## KNa2CdH5 (Immm)
PET-OMat-S (machine-learned potential) results
mean atomic volume: 15.0 A^3/atom

## ScCoP (#62)
r2SCAN results
mean atomic volume: 13.7 A^3/atom

## SnGeSiO₆ (#149), -4.5% biaxial strain parallel to (0001)
optB88-vdW results
mean atomic volume: 9.4 A^3/atom

## Pd₄Ag₅ (#12), -1.5% biaxial strain parallel to (001)
PBEsol results
mean atomic volume: 15.4 A^3/atom

## ZrV₂C₂ (#71)
r2SCAN+SOC results
mean atomic volume: 12.3 A^3/atom

## TiRuC (#31)
LDA results
mean atomic volume: 11.4 A^3/atom

## FeGeSi₃₀ (#1)
r2SCAN results
mean atomic volume: 20.0 A^3/atom

## La₁₂Y₆Sc (#148)
r2SCAN results
mean atomic volume: 35.6 A^3/atom

## SrRuO3 (Imma)
PBEsol results
mean atomic volume: 11.9 A^3/atom
experimental value: SrRuO3 (Pnma): volume 12.08 Å³/atom (diffraction)

## HfPd2Zn3 (P6/mmm)
r2SCAN results
mean atomic volume: 15.7 A^3/atom

## Pb₂SnSe₂Te (#164), +3% biaxial strain parallel to (101̄0)
rev-vdW-DF2 results
mean atomic volume: 32.7 A^3/atom

## delta-NaAsSe₂
SCAN results
mean atomic volume: 26.3 A^3/atom
experimental value: volume 26.13 Å³/atom (diffraction)

## CsHg2PuCl8 (P-1)
r2SCAN+rVV10 results
mean atomic volume: 30.5 A^3/atom

## C₆Br₆ (#14)
r2SCAN+D3(BJ) results
mean atomic volume: 21.0 A^3/atom

## orthorhombic bismuth titanate (#41)
r2SCAN results
mean atomic volume: 12.9 A^3/atom
experimental value: Bi4Ti3O12 (Fmmm): volume 12.97 Å³/atom (diffraction)

## KMn2HTe2 (P4/mmm)
r2SCAN+rVV10 results
mean atomic volume: 23.4 A^3/atom

## TaPdTe3S (P3m1)
BEEF-vdW results
mean atomic volume: 26.1 A^3/atom

## Y4C2O (Imma)
r2SCAN results
mean atomic volume: 18.3 A^3/atom

## TiPt₈ (#139)
EAM (force field) results
mean atomic volume: 15.2 A^3/atom
experimental value: volume 14.96 Å³/atom (diffraction)

## GaAl₃BAs₅ (#160), -2.25% biaxial strain parallel to (0001)
r2SCAN+D3(BJ)-ATM results
mean atomic volume: 20.1 A^3/atom

## Co₂Ni₃Pd₃ (#10), uniaxial strain ∥ [010]: +1%
EAM (force field) results
mean atomic volume: 12.7 A^3/atom

## ZrSi₂O₆ (#15)
r2SCAN results
mean atomic volume: 12.8 A^3/atom

## Sc₄SiN₃ (#194)
r2SCAN results
mean atomic volume: 13.2 A^3/atom

## SrPdIn (#189)
PBEsol results
mean atomic volume: 24.0 A^3/atom

## HfSSe (P3m1), at 2 GPa
HSE06+D3(BJ) results
mean atomic volume: 21.3 A^3/atom

## Mg₁₁Rh₄In₉ (#65)
r2SCAN results
mean atomic volume: 19.9 A^3/atom

## Cu₂Au₆Al (#69)
r2SCAN results
mean atomic volume: 15.8 A^3/atom

## Dy3AlC (Pm-3m)
r2SCAN results
mean atomic volume: 23.1 A^3/atom

## Sn₅PbAs₆ (#8)
PET-MAD-S 1.6+D3(BJ) (machine-learned potential) results
mean atomic volume: 28.3 A^3/atom

## Zn₂Hg₃Te₅ (#119)
SevenNet-l3i5 (machine-learned potential) results
mean atomic volume: 33.8 A^3/atom

## Mg₂La₃Ga (#65)
SevenNet-l3i5 (machine-learned potential) results
mean atomic volume: 29.8 A^3/atom

## delta-Pd₂Al₃, at 3 GPa
PBEsol results
mean atomic volume: 15.5 A^3/atom